SmRb3P2S8 (P2_1, monoclinic) | r²SCAN and r²SCAN+rVV10 (remark: signs depend on the cell's orientation) | electronic contribution to the Pockels coefficient r$_{32}$ -0.18 pm/V | electronic contribution to the Pockels coefficient r$_{22}$ 0.22 pm/V | electronic contribution to the Pockels coefficient r$_{52}$ 0.16 pm/V | electronic contribution to the Pockels coefficient r$_{63}$ 0.15 pm/V | electronic contribution to the Pockels coefficient r$_{12}$ -0.04 pm/V | electronic contribution to the Pockels coefficient r$_{61}$ -0.03 pm/V
NaMgAs (P4/nmm, no. 129) | DFT-r2SCAN | average frequency weighted by the Na partial VDOS 123 cm^-1 | average frequency weighted by the Mg partial VDOS 248 cm^-1 | average frequency weighted by the As partial VDOS 137 cm^-1
CaF2 (Fm-3m) | revPBE+D3 | bulk modulus B 76 GPa; vs measured: bulk modulus = 82.71 GPa (single crystal)
(Ga$_x$Y$_{1-x}$)$_2$Se$_3$ (x = 0.875) (Cc, no. 9), chemically disordered alloy | DFT-HSE06 (remark: The cell didn't keep the structure that is given, since its atoms moved up to 1.1 Å from their sites, so its values are those of a distorted form) | E$_c$(k ≈ (0.36, 1, −0.37)) − E$_{VBM}$ 2.44 eV | energy gap to the conduction band edge at the zone-boundary point k = (0.5, 0.5, −0.5) 2.70 eV
MnV$_2$(PO$_4$)$_3$ (C2/c, no. 15) | r²SCAN+U | average Bader charge of Mn 1.63 e | average Bader charge of V 2.21 e | average Bader charge of P 3.91 e | average Bader charge of O -1.48 e
Hf$_3$AlN (Cmcm, no. 63) | DFT-r2SCAN | TCR at 300 K 0.38 % per K | 77 K resistivity 4.5 μΩ-cm | 8 nm wire resistivity at 300 K along the best of three axes 20 μΩ-cm | electronic mean free path λ at T = 300 K weighted by contribution to the current 5.4 nm | Drude scattering time τ at 300 K 10 fs | Wiedemann–Franz estimate of κ$_e$ at T = 300 K 24 W m-1 K-1
LaPdSb (P6$_3$/mmc, no. 194) | r²SCAN+rVV10 | G-modulus 35 GPa | Young's modulus 93 GPa
Y$_2$TaPt$_9$ (P4/mmm, no. 123) | DFT-r2SCAN (remark: metallic, and in good metals electrons carry most of the heat) | B/G ratio 2.30 | longitudinal sound velocity v$_L$ 4.35 km/s | speed of sound (transverse waves) 2.28 km/s | average acoustic velocity 2.55 km/s | Θ$_D$ 297 K | κ$_{min}$ 0.76 W m-1 K-1
K$_2$CuBr$_3$ (Pnma, no. 62) | r²SCAN+rVV10 and r²SCAN | electron–LO-phonon coupling constant α$_e$ 2.19 | stabilisation energy of the electron polaron 46 meV | polaron-renormalized electron effective mass 0.53 m₀ | mean LO phonon frequency ω$_{LO}$ 20 meV
PtGeTe$_4$ (C2/m, no. 12) | r²SCAN+rVV10 | germanium electric field gradient (V$_{zz}$) 3.06 ×10²¹ V/m² | germanium electric field gradient (EFG) asymmetry parameter 0.81 | Ge quadrupolar coupling magnitude 14.5 MHz | highest NQR transition frequency for Ge 2.29 MHz
AgPdAuF$_6$ (P4$_2$nm, no. 102) | r²SCAN with spin–orbit coupling (remark: The undoped crystal's own electrons and holes change the coefficient by 10 μV/K or more up to 10¹⁸ per cm³ at 300 K, up to 10²⁰ at 600 K and up to 10²¹ at 900 K, and the second set's often at heavier doping and lower temperature too. Those values, of which some even have their sign reversed, hang on the gap, and on giving electrons and holes the same relaxation time. r2SCAN usually makes a gap too narrow. HSE06 gives these bands a gap of 1.04 eV; The holes are so heavy that they may hop rather than move in bands, which the calculation assumes) | intrinsic electrical conductivity in the a direction divided by the relaxation time at 300 K 0.0011 ×10¹⁸ per Ω m s | intrinsic electrical conductivity in the a direction divided by the relaxation time at 600 K 0.26 ×10¹⁸ per Ω m s | intrinsic electrical conductivity in the a direction divided by the relaxation time at 900 K 1.7 ×10¹⁸ per Ω m s | σ$_c$/τ (undoped, 300 K) 0.00017 ×10¹⁸ per Ω m s | σ$_c$/τ (undoped, 600 K) 0.024 ×10¹⁸ per Ω m s | σ$_c$/τ (undoped, 900 K) 0.13 ×10¹⁸ per Ω m s
Ba$_3$Mg$_{20}$In$_{14}$ (Pm$\bar{3}$m, no. 221) | DFT-r2SCAN | E$_f$ -0.28 eV per atom
CrHfCN (Fdd2, no. 43) | r²SCAN+rVV10 | density of states within about 0.4 eV of the Fermi energy 0.187 states/eV per atom | spin polarization around the Fermi energy 40.44 % | largest local magnetic moment (spin contribution) 2.482 μB
Na2PaTiS4 (P2/m) | DFT-r2SCAN | Ti–S nearest-neighbor distance 2.61 Å | Pa–S nearest-neighbor distance 2.70 Å | Na–S nearest-neighbor distance 2.81 Å
Pb5S2Se3 (I4/mmm) | MACE-MPA-0 (machine-learned potential) (remark: without LO-TO splitting) | highest phonon wavenumber at q = 0 (without LO–TO splitting) 221 cm^-1
CsRbPdH$_2$ (R3m, no. 160) | N12 | frequency of the lowest Γ-point optical mode (negative values denote imaginary frequencies) 47.18 cm^-1
TlSc(BO$_3$)$_2$ (R$\bar{3}$, no. 148) | r²SCAN shifted to the HSE06 gap | RI at 589 nm (polarization ⊥ c) 2.02 | refractive index at 589 nm for light polarized along c 1.91
Hf$_2$CrZn (P4/mmm, no. 123) | DFT-r2SCAN | PDOS(E$_F$) of hafnium 5d orbitals per eV per atom of Hf 0.68 | PDOS(E$_F$) of chromium 3d orbitals per eV per atom of Cr 0.95 | PDOS(E$_F$) of zinc 3d orbitals per eV per atom of Zn 0.017
C$_8$H$_{12}$N$_6$O$_7$ (P2$_1$, no. 4) | r²SCAN+rVV10 shifted to the HSE06 gap | static index of refraction (electronic only) 1.72 | high-frequency dielectric constant 2.97 | index of refraction at 589 nm 1.77 | long-wavelength birefringence 0.187 | 589 nm birefringence 0.208 | constringence 21
Y6Ge3Se2S (C2/m) | DFT (LDA) | density of states within about 0.4 eV of the Fermi energy 0.289 states/eV per atom
antifluorite dimagnesium carbide | r²SCAN+D4 (remark: without LO-TO splitting) | highest phonon wavenumber at q = 0 (without LO–TO splitting) 420 cm^-1
LaC2 (C2/c) | DFT-r2SCAN | atomic volume 17.3 Å^3/atom; vs measured: LaC2 (I4/mmm): volume = 16.95 Å³/atom (diffraction)
MgCr$_6$P$_4$ (P$\bar{6}$m2, no. 187), (0001) facet, outermost layer Cr$_3$P$_3$, subsurface MgCr$_3$P | DFT-r2SCAN | work function 4.62 eV
RuIrO$_4$ (I4$_1$md, no. 109), (1 0 0) facet, outermost layer O, subsurface RuIrO$_2$ | DFT-r2SCAN | change in distance of the outermost O atoms from the slab midplane on relaxation -0.01 Å